DFT results

| Formula | Symmetry | Case | Method | Remark | Atomic volume [Å³ per atom] | measured |
|---|---|---|---|---|---|---|
| Ag₂CuInF₆ | #14 | - | r2SCAN | - | 13.8 | - |
| RuCo₂Ni₂RhAl₆ | #25 | - | HISS | doubtful | 12.2 | - |
| NbCu₂ | #191 | - | r2SCAN | - | 13.5 | - |
| Rb₂PbCl₆ | #225 | - | r2SCAN | - | 30.3 | volume = 29.63 Å³/atom (diffraction) |
| Au7As | Fm-3m | - | r2SCAN | - | 17.8 | - |
| AlF₃ | #127 | - | r2SCAN | - | 11.9 | AlF3 (R-3c): volume = 10.90 Å³/atom (diffraction) |
| Al₃₅MoN₃₆ | #8 | - | HSEsol | - | 10.3 | - |
| Ca₃AlO | #221 | - | r2SCAN | - | 22.6 | - |
| TiWNiAl₅ | #3 | uniaxial strain ε = +3% along [010] | EAM (force field) | doubtful: it relaxed to a cell whose proportions differ from the given one's by over 8% | 16.2 | - |
| FePd₂Au | #166 | - | PBEsol | - | 14.6 | - |
| AuSn | #11 | - | MACE-MPA-0 (machine-learned potential) | - | 22.9 | AuSn (P63/mmc): volume = 22.35 Å³/atom (diffraction) |
| HfTi₂S₆ | #162 | - | r²SCAN+rVV10 | - | 20.3 | - |
| ZrPtS₄ | #10 | uniaxial strain ε = +1% along [001] | r²SCAN+D3(BJ) | - | 20.7 | - |
| MgZr₂TiC₂N₂ | #166 | - | r2SCAN | - | 11.6 | - |
| Ag₃MnCl₇ | #8 | - | r²SCAN+U+rVV10 | - | 24.2 | - |
| MgRh₆Ir | #225 | - | r2SCAN | - | 13.9 | - |